Computed values

| Formula | Symmetry | System | measured | Functional | Remark | Result |
|---|---|---|---|---|---|---|
| Sm$_{2}$VPO$_{8}$ | Pc | temperature: 300 | - | Boltzmann equation in PET-OMat, on a structure that the potential relaxed and DFT didn't | - | mean lattice thermal conductivity at 300 K by the Boltzmann equation in a learned potential 1.60 W/(m K); lattice thermal conductivity in its best direction at 300 K by the Boltzmann equation in a learned potential 1.75 W/(m K); lattice thermal conductivity in its worst direction at 300 K by the Boltzmann equation in a learned potential 1.52 W/(m K); ratio of the best direction's lattice thermal conductivity to the worst's at 300 K by the Boltzmann equation in a learned potential 1.15; mean lattice thermal conductivity with one isotope of each element at 300 K by the Boltzmann equation in a learned potential 1.60 W/(m K); mean width of the phonons, as a share of their frequency, at 300 K by the Boltzmann equation in a learned potential 3.1 % |
| NiAs-type ScTe | P63/mmc | +1.2% uniaxial strain along [0001] | - | MACE-MPA-0 (machine-learned potential) | without LO-TO splitting | highest zone-center phonon 178 cm-1 |
| NaCu$_{3}$S | P4/nmm | - | - | r²SCAN+rVV10 | - | formation energy -0.40 eV/atom |
| LiW$_{2}$N$_{4}$H$_{3}$ | R3m | - | - | r²SCAN with spin-orbit coupling | - | spin splitting at the valence edge in r2SCAN 425 meV; spin splitting at the conduction edge in r2SCAN 40 meV; valley splitting of the valence edge in r2SCAN 425 meV |
| Zr$_{3}$InB | Pm$\bar{3}$m | - | - | PBEsol | - | resistivity at 300 K 68.0 μΩ cm |
| Ti$_{2}$PtAl | I4/mmm | - | - | PBEsol | - | lowest optical phonon at the zone centre (negative if imaginary) 137.4 cm⁻¹ |
| TaI$_{2}$OF$_{5}$ | Cm | - | - | rev-vdW-DF2 | - | calculated band gap 1.17 eV |
| Li$_{2}$Ca$_{2}$(CO$_{3}$)$_{3}$ | P1 | - | - | r2SCAN | - | volume 11.3 Å³/atom |
| Cs$_{8}$Tl$_{3}$In$_{3}$ | R3 | - | - | PBE | - | magnetic moment 0.00 μB/atom |
| ZrW$_{3}$Al$_{2}$C$_{2}$ | P3m1 | - | - | PBEsol | - | formation energy -0.23 eV/atom |
| wurtzite magnesium telluride | - | - | volume = 33.00 Å³/atom (diffraction) | revPBE+D3(BJ) | - | volume 32.3 Å³/atom |
| GdIr4B | Cmmm | - | - | r2SCAN | - | bulk modulus 250 GPa |
| Mg3NiPt2Sn3 | Imm2 | - | - | r2SCAN | - | width of the hyperbolic range of photon energy 0.00 eV; chroma C* 17; lightness L* 82; redness a* 1; yellowness b* 17; least plasma energy over polarisations 6.15 eV |
| Cu2MgSiTe4 | I-42m | - | - | r²SCAN+rVV10 | - | formation energy -0.32 eV/atom |
| AlGeSe | R$\bar{3}$m | - | - | r2SCAN | - | volume 25.0 Å³/atom |
| NiAs-type cobalt monoantimonide | P6$_{3}$/mmc | - | - | r2SCAN | - | phonon-limited resistivity at 300 K along the best direction 8.51 μΩ cm; ratio of the highest to the lowest resistivity by direction 1.90; phonon-limited resistivity at 77 K by Ziman's formula in r2SCAN 1.61 μΩ cm; rise of the phonon-limited resistivity with temperature at 300 K in r2SCAN 0.361 % per K; Drude lifetime of the electrons at 300 K in r2SCAN 15.6 fs; plasma energy in r2SCAN 5.56 eV |
| AlRhO$_{3}$ | P6$_{3}$/mmc | - | - | r2SCAN | - | density 6.04 g/cm³; cohesive energy 5.63 eV/atom |
| CsNiO$_{2}$ | I$\bar{4}$2d | - | - | r²SCAN+U | - | formation energy -1.16 eV/atom |
| RhVO$_{4}$H | P2/m | - | - | r2SCAN | - | density 5.87 g/cm³; energy above competing phases 72 meV/atom; cohesive energy 5.04 eV/atom; states at Fermi level 0.21 per eV per atom |
| CsAuSe | Cmcm | - | - | r²SCAN+rVV10 | - | magnetic moment 0.00 μB/atom |
| KAgO$_{2}$ | P4/mmm | - | - | r2SCAN | - | volume 16.0 Å³/atom |
| Co2AlGe2 | P-3m1 | compare: mixture | - | LDA | - | volume in LDA 12.83 Å³ per atom; formation energy in LDA -0.403 eV per atom |
| FeGeAs$_{2}$ | I$\bar{4}$2d | - | - | PBE | - | density 5.22 g/cm³; energy above competing phases 295 meV/atom; cohesive energy 3.55 eV/atom; states at Fermi level 0.76 per eV per atom |
| NaCuV$_{2}$Cl$_{6}$ | R3 | - | - | r²SCAN+U | - | density 2.98 g/cm³; energy above competing phases 30 meV/atom |
| K$_{2}$F$_{5}$ | C2/m | - | - | r²SCAN+rVV10 | - | volume 16.2 Å³/atom |
| ScPt2Sn | Fm-3m | - | - | r2SCAN | - | magnetic moment 0.00 μB/atom |
| Ge$_{3}$Si$_{3}$N$_{8}$ | R3 | (0001) in-plane biaxial strain of -1.2% | - | HSE06@PBE | - | calculated band gap 4.59 eV |
| CsNa$_{2}$BP$_{2}$ | R$\bar{3}$m | - | - | r²SCAN+rVV10 | - | density 2.49 g/cm³; energy above competing phases 40 meV/atom; cohesive energy 3.23 eV/atom |
| Sr$_{3}$Si$_{2}$As$_{4}$ | C2/c | - | - | HSE06 | - | calculated band gap 1.49 eV |
| Li$_{2}$MgH$_{4}$ | Cmmm | - | - | r²SCAN+rVV10 | - | change of the mean refractive index with pressure 11.68 10⁻³ per GPa; largest stress-optic coefficient 18.22 per TPa; largest acousto-optic figure of merit for longitudinal sound 4.22 10⁻¹⁵ s³/kg; largest Brillouin figure n⁷p²/ρv 395 10⁻⁹ m² s/kg |
| Mg$_{3}$UN$_{4}$ | I4/mmm | - | - | HSE06 | - | calculated least direct gap 2.88 eV |
| MgMnTe$_{2}$ | Pna2$_{1}$ | - | - | r²SCAN+rVV10 | - | formation energy -0.78 eV/atom |